Crystal & Symmetry & Case & expt. & Functional & Average volume per atom [Å³/atom] \\
\hline
Li$_{2}$CoO$_{2}$F & No. 8 & - & - & r²SCAN+U & 8.1 \\
NaCl-type lanthanum monotelluride & - & - & volume 32.91 Å³/atom (diffraction) & SevenNet-l3i5 (machine-learned potential) & 34.2 \\
K2Te & Fm-3m & - & volume 45.15 Å³/atom (diffraction) & PET-OMAD-S (machine-learned potential) & 44.2 \\
KNa2LiBe2F8 & P-3 & - & - & r2SCAN & 11.1 \\
TlBiF$_{4}$ & No. 26 & - & - & optB86b-vdW & 16.8 \\
NpRh$_{2}$Ge$_{2}$ & No. 139 & - & - & r2SCAN & 17.9 \\
FeSi-type ruthenium monosilicide & No. 198 & - & - & PBEsol & 12.9 \\
cesium hexafluorobismuthate & No. 63 & - & CsBiF6 (R-3): volume 18.78 Å³/atom (diffraction) & PBE & 36.8 \\
AuSe$_{2}$Cl & No. 63 & - & - & r²SCAN+rVV10 & 22.7 \\
antiperovskite Sc$_{3}$InC & - & - & - & LDA & 17.6 \\
rock-salt sodium fluoride & - & -1% uniaxial strain parallel to [111] & unstrained NaF (Fm-3m): volume 12.49 Å³/atom (341 K, diffraction) & PBE+D3 & 12.3 \\
Ca$_{2}$PbHfO$_{6}$ & No. 14 & - & - & r²SCAN+rVV10 & 13.0 \\
calcium gallate & No. 11 & - & CaGa2O4 (P21/c): volume 13.29 Å³/atom (diffraction) & r2SCAN & 11.8 \\
BaPtAs & P213 & - & - & r2SCAN & 25.8 \\
corundum-type vanadium trioxide & - & - & volume 9.91 Å³/atom (diffraction) & r²SCAN+rVV10 & 9.8 \\
strontium iodide & No. 225 & - & SrI2 (Pbca): volume 41.18 Å³/atom (diffraction) & r²SCAN+rVV10 & 42.2 \\